{"formula": "α-SnO", "sg": "P4/nmm", "case": "S_O, in the growth regime where the defect forms most readily", "xc": "r2SCAN+rVV10 with HSE06 band edges", "formation energy E_f of the defect with charge 0 for a Fermi level at the top of the valence band [eV]": 1.59}
{"formula": "B2 TiCo", "sg": "Pm-3m", "xc": "PBEsol+DMFT", "largest screened d-shell local moment in the paramagnetic phase [μ_B]": 0.483, "highest instantaneous on-site magnetic moment of the d electrons [μ_B]": 1.626, "effective mass enhancement": 1.699}
{"formula": "triclinic TiMn7Ca7SrO23", "sg": "P1", "xc": "r2SCAN+U", "stiffness matrix element C44 [GPa]": 93.2, "stiffness matrix element C55 [GPa]": 89.9, "stiffness matrix element C66 [GPa]": 97.0, "stiffness matrix element C14 [GPa]": 1.1, "stiffness matrix element C15 [GPa]": -2.2, "stiffness matrix element C16 [GPa]": 3.7}
{"formula": "trigonal bismuth iridium oxide (BiIr2O6)", "sg": "P-31m", "xc": "DFT-r2SCAN", "bulk modulus B [GPa]": 146}
{"formula": "orthorhombic barium magnesium sulfide (BaMgS2)", "sg": "Pmmn", "case": "CB electrons", "xc": "HSE06+SOC", "S (900 K, doping 1e+18 cm⁻³) [μV K⁻¹]": -550, "S (900 K, doping 1e+19 cm⁻³) [μV K⁻¹]": -353, "S (900 K, doping 1e+20 cm⁻³) [μV K⁻¹]": -169}
{"formula": "1T-CrSe2", "xc": "PBEsol+DMFT at 600 K with a fixed double counting", "percentage of magnetic-ion-derived states at the poorer edge of the DMFT gap Eg, reported as 0 if Eg is zero or set by a wide band [%]": 0.00}
{"formula": "Sr2Co(OH)6", "sg": "P21/c", "xc": "r2SCAN+U", "VB1–VB2 splitting in the spin channel of the VBM [eV]": 0.03}
{"formula": "orthorhombic barium zinc antimonide (BaZn2Sb2)", "sg": "Pnma", "case": "CB electrons", "xc": "HSE06+SOC", "peak relaxation-time-normalized power factor at 600 K with S at least 100 μV K⁻¹ in absolute value [×10¹⁰ W/(m K² s)]": 12, "peak relaxation-time-normalized power factor at 900 K with S at least 100 μV K⁻¹ in absolute value [×10¹⁰ W/(m K² s)]": 23}
{"formula": "orthorhombic calcium silver oxide (CaAgO2)", "sg": "Cmme", "xc": "DFT-r2SCAN", "bare intraband plasma frequency ħω_p [eV]": 2.92, "lowest principal unscreened plasma frequency [eV]": 1.22, "Q_LSP (−ε′/ε″) at 633 nm": 0.12, "solar absorptance of an opaque sample [%]": 56, "visible light transmittance of a 10 nm film [%]": 62, "average interband ε₂ between 800 and 2500 nm": 4.6}
{"formula": "LiTl3O4", "sg": "I-42m", "xc": "DFT-r2SCAN", "O NQCC (absolute value) [MHz]": 5.47, "highest-frequency O NQR line [MHz]": 1.48}
{"formula": "triclinic C2H8ClNOSn", "sg": "P-1", "xc": "GW (G0W0@PBEsol)", "calculated direct gap Eg,dir [eV]": 5.797}
{"formula": "orthorhombic Mg-Pd-Sn compound Mg3Pd2Sn3", "sg": "Cmcm", "xc": "DFT-r2SCAN", "electric field gradient (EFG) Vzz at palladium nuclei [×10²¹ V/m²]": -4.59, "(Vxx − Vyy)/Vzz at the Pd site": 0.76, "Pd NQCC (absolute value) [MHz]": 73.2, "highest-frequency Pd NQR line [MHz]": 20.2}
{"formula": "CaO(100) (Fm-3m) grown on La3TaO7(100) (Cmcm)", "xc": "r2SCAN+rVV10", "separation work [J m-2]": 0.875, "minimum interfacial distance [Å]": 2.38, "interface dipole potential [eV]": 1.23}
{"formula": "hexagonal hafnium indium nitride (Hf2InN)", "sg": "P63/mmc", "xc": "Eliashberg theory (on r2SCAN's linear response, with PBEsol's spin-orbit correction)", "r2SCAN electronic specific heat coefficient γ, including any spin-orbit correction [mJ/(mol K²)]": 4.32, "anisotropic Eliashberg Tc (r2SCAN, with any spin-orbit correction) [K]": 0.1, "electron-phonon interaction constant λ": 0.35, "superconducting Tc within the isotropic approximation to Eliashberg theory [K]": 0.1, "London magnetic penetration depth of the defect-free crystal (r2SCAN plus any SOC correction) [nm]": 60, "ξ_clean (r²SCAN, incl. spin-orbit coupling correction, if any) [nm]": 4547}
{"formula": "C15 Co2Zr", "xc": "DFT-r2SCAN", "magnetic moment [μ_B/atom]": 0.68}
{"formula": "orthorhombic La-Ir-Pt-Al compound LaIrPtAl5", "sg": "Imm2", "xc": "DFT-r2SCAN", "shear modulus [GPa]": 56.5, "Young's modulus E [GPa]": 143, "lateral contraction ratio ν": 0.27, "mass per unit volume [g cm⁻³]": 7.36, "bulk modulus B [GPa]": 102, "A^U": 0.20}
{"formula": "tetragonal lanthanum tantalum rhodium arsenide (La2TaRh3As4)", "sg": "P-4m2", "xc": "DFT-r2SCAN", "mean atomic volume [A^3/atom]": 19.3}
{"formula": "rhombohedral PbRb2Se2O8", "sg": "R-3m", "xc": "SevenNet-l3i5 (machine-learned potential)", "isotropic shear modulus μ (Hill approximation) [GPa]": 13.33, "VRH Young's modulus [GPa]": 35.21, "elastic stiffness coefficient c11 [GPa]": 53.31, "elastic stiffness coefficient c12 [GPa]": 31.65, "elastic stiffness coefficient c13 [GPa]": 18.54, "elastic stiffness coefficient c33 [GPa]": 52.88}
{"formula": "monoclinic LaCN2Cl", "sg": "P21/m", "xc": "DFT-r2SCAN", "splitting of the top two valence bands [eV]": 0.00}
{"formula": "BaGd2PdO5", "sg": "P4/mbm", "xc": "DFT-r2SCAN", "rate of change of the band gap with pressure [meV/GPa]": 20.2, "calculated ∂Eg/∂(ln V) [eV]": -2.85, "calculated rate of change of the minimum vertical gap with the natural logarithm of volume [eV]": -2.95, "normalized volume derivative of the magnetic moment, (V/M)(dM/dV)": 0.02, "bulk modulus B [GPa]": 141}
{"formula": "orthorhombic Zr-Mo compound Zr3Mo", "sg": "Cmmm", "xc": "DFT-HSE06", "calculated bandgap energy [eV]": 0.00}
{"formula": "KSbO3-type Ir3La3O11", "xc": "DFT-r2SCAN", "mass per unit volume [g cm⁻³]": 9.05, "decomposition energy (negative if stable) [meV/atom]": -15, "cohesive energy [eV atom⁻¹]": 5.99, "N(EF) [per eV per atom]": 0.12}
{"formula": "monoclinic thallium scandium uranium sulfide (Tl2Sc2US6)", "sg": "C2/m", "xc": "r2SCAN+rVV10", "E above hull [meV/atom]": 31, "cohesive energy [eV atom⁻¹]": 5.05, "mass per unit volume [g cm⁻³]": 5.42, "formation energy E_f calculated with spin–orbit coupling (SOC) [eV atom⁻¹]": -1.601}
{"formula": "In6WO12(12-3-1) (R-3) with a CaCO3(21-34) (R-3c) overlayer", "xc": "r2SCAN+rVV10 with HSE06 band edges", "VBO (film relative to the substrate) [eV]": 0.53, "CBO (film relative to the substrate) [eV]": 3.94}
{"formula": "orthorhombic calcium manganese aluminum oxide (Ca4Mn2Al2O11)", "sg": "Fmmm", "xc": "r2SCAN+U", "rate of change of the band gap with pressure [meV/GPa]": 9.7, "calculated ∂Eg/∂(ln V) [eV]": -1.60, "calculated rate of change of the minimum vertical gap with the natural logarithm of volume [eV]": -1.60, "normalized volume derivative of the magnetic moment, (V/M)(dM/dV)": 0.49, "bulk modulus B [GPa]": 165}
{"formula": "K5O2Cl", "sg": "I4/mcm", "xc": "DFT-r2SCAN", "density of states effective mass for electrons [m₀]": 0.49, "effective density of states at the conduction band edge at 300 K [per cm³]": 8.6e+18, "splitting between the lowest and second-lowest conduction bands [eV]": 1.13, "effective mass of a hole (m*h) [m₀]": 11, "DOS effective mass m*_DOS (holes) [m₀]": 17, "NV (300 K) [per cm³]": 1.8e+21}
{"formula": "ZB InP", "case": "K_In, in the growth regime where the defect forms most readily", "xc": "r2SCAN+rVV10 with HSE06 band edges", "remark": "further charges may be stable", "formation energy E_f of the defect with charge 0 for a Fermi level at the top of the valence band [eV]": 3.47, "formation energy E_f of the defect with charge -1 for a Fermi level at the top of the valence band [eV]": 4.24, "formation energy E_f of the defect with charge -2 for a Fermi level at the top of the valence band [eV]": 5.28}
{"formula": "B8 MgTe", "observed": "MgTe (F-43m): band gap = 3.5 eV (quoted in the Experimental column of Table 1)", "xc": "LC-ωPBE", "calculated direct gap Eg,dir [eV]": 7.324}
{"formula": "HfO2", "sg": "Pca21", "case": "Al on Hf's site next to Mg on Hf's site", "xc": "DFT-HSE06", "remark": "the host may rearrange around Al_Hf–Mg_Hf(0); the host may rearrange around Al_Hf–Mg_Hf(-1)", "acceptor level (0/-) above Ev [eV]": 1.08, "acceptor level (0/-) below Ec [eV]": 5.00}
{"formula": "Cd2TaN3", "sg": "C2/m", "xc": "DFT-PBEsol", "remark": "doubtful", "effective mass of electrons [m₀]": 0.65}
{"formula": "orthorhombic magnesium rhodium germanide (MgRhGe)", "sg": "Pnma", "xc": "DFT-r2SCAN", "electric field gradient (EFG) Vzz at germanium nuclei [×10²¹ V/m²]": 8.87, "(Vxx − Vyy)/Vzz at the Ge site": 0.21, "Ge NQCC (absolute value) [MHz]": 42.1, "highest-frequency Ge NQR line [MHz]": 6.98}
{"formula": "VPt12Pd3", "sg": "P4/mmm", "case": "Au substituting for Pt (site 3 of 5), 4.17% Au", "xc": "DFT-r2SCAN", "cell parameter a [Å]": 3.920, "lattice parameter c [Å]": 15.72, "average of the 12 shortest interatomic distances from the doping site [Å]": 2.814, "ΔV_atom/V_atom [%]": 0.539}